Reported measurements

By experiment, one obtains for Rb2PtC2 (P-3m1, Z = 1, diffraction) a cell volume of 130.4 Å³.
By experiment, one obtains for ErCr6Ge6 (P6/mmm, Z = 1, neutron diffraction) a cell volume of 189.6 Å³.
By experiment, one obtains for LiAlO2 (γ, P41212, 16 atoms per cell) a cell volume of 167.4 Å³.
By experiment, one obtains for GdAuPb (MgAgAs type, F-43m, Z = 4, X-ray powder diffraction) a cell volume of 311 Å³.
Measurements on CaV3O7 (Pnma, Z = 4, 297 K, diffraction) yield a cell volume of 572.6 Å³.
By experiment, one obtains for CaSiPt (P213, 12 atoms per cell) a cell volume of 252.4 Å³.
By experiment, one obtains for Ba2GdSbO6 (Fm-3m, Z = 4, 300 K, synchrotron powder XRD) a cell volume of 609.8 Å³.
Measurements on EuNi5 (P6/mmm, Z = 1, diffraction) yield a cell volume of 82.26 Å³.
Measurements on Li2Cd3Se4O12 (P-1, Z = 2, 298 K, diffraction) yield a cell volume of 616.5 Å³.
Measurements on NaTaO3 (Pnma, Z = 4, diffraction) yield a cell volume of 250.8 Å³.
By experiment, one obtains for ScNi (Pm-3m, 2 atoms per cell, polycrystal, X-ray diffraction) a cell volume of 31.89 Å³.
By experiment, one obtains for ErNiIn (Fe2P type, P-62m, Z = 3) a cell volume of 178.5 Å³.
Measurements on PrNiIn (Fe2P type, P-62m, Z = 3) yield a cell volume of 194.5 Å³.
By experiment, one obtains for Ag2BaGeSe4 (I222, 16 atoms per cell) a cell volume of 423.6 Å³.
By experiment, one obtains for MgAl2O4 (cubic spinel, Fd-3m, Z = 8, ceramic, 300 K, powder XRD) a cell volume of 528.5 Å³.
Measurements on PuP2O7 (α, Pa-3, Z = 4, cubic) yield a cell volume of 627.7 Å³.
Measurements on UGeSe (UGeTe type, I4/mmm, 12 atoms per cell, X-ray powder diffraction) yield a cell volume of 262.4 Å³.
Measurements on CsRb2PdF5 (tetragonal, P4/mbm, Z = 2, single crystal) yield a cell volume of 370.8 Å³.
Measurements on Cd2AgAu (Fm-3m, 16 atoms per cell, diffraction) yield a cell volume of 293.6 Å³.
By experiment, one obtains for BPO4 (low-cristobalite type, I-4, Z = 2, 298 K, powder XRD) a cell volume of 125.4 Å³.
Measurements on NaMo6S8 (rhombohedral, R-3, 45 atoms per cell, hexagonal axes) yield a cell volume of 834.8 Å³.
Measurements on CoSn2H12O6F6 (P-1, 27 atoms per cell, diffraction) yield a cell volume of 308.8 Å³.
Measurements on CaWO4 (scheelite, I41/a, 24 atoms per cell) yield a cell volume of 314 Å³.
By experiment, one obtains for FePt (P4/mmm, Z = 1, diffraction) a cell volume of 27.41 Å³.
By experiment, one obtains for PrAl7Au3 (R-3c, hexagonal axes, Z = 6, diffraction) a cell volume of 1195 Å³.
By experiment, one obtains for C4H12Si (Pnma, 68 atoms per cell, single crystal, 100 K, single-crystal X-ray diffraction) a cell volume of 681.3 Å³.
Measurements on Ni (face-centred cubic, Fm-3m, 4 atoms per cell, 300 K, powder X-ray diffraction) yield a cell volume of 43.74 Å³.
By experiment, one obtains for Ba2FeReO6 (cubic double perovskite, Fm-3m, 40 atoms per cell) a cell volume of 521.7 Å³.
By experiment, one obtains for Hf(MoO4)2 (Pmn21, Z = 2, 295 K, time-of-flight neutron powder diffraction) a cell volume of 386.2 Å³.
Measurements on CoH6N2Cl2 (Imma, 44 atoms per cell, diffraction) yield a cell volume of 473.3 Å³.
Measurements on CaTl (cP2, Pm-3m, 2 atoms per cell) yield a cell volume of 57.51 Å³.
By experiment, one obtains for Cu8SiSe6 (Pmn21, 30 atoms per cell, diffraction) a cell volume of 537.8 Å³.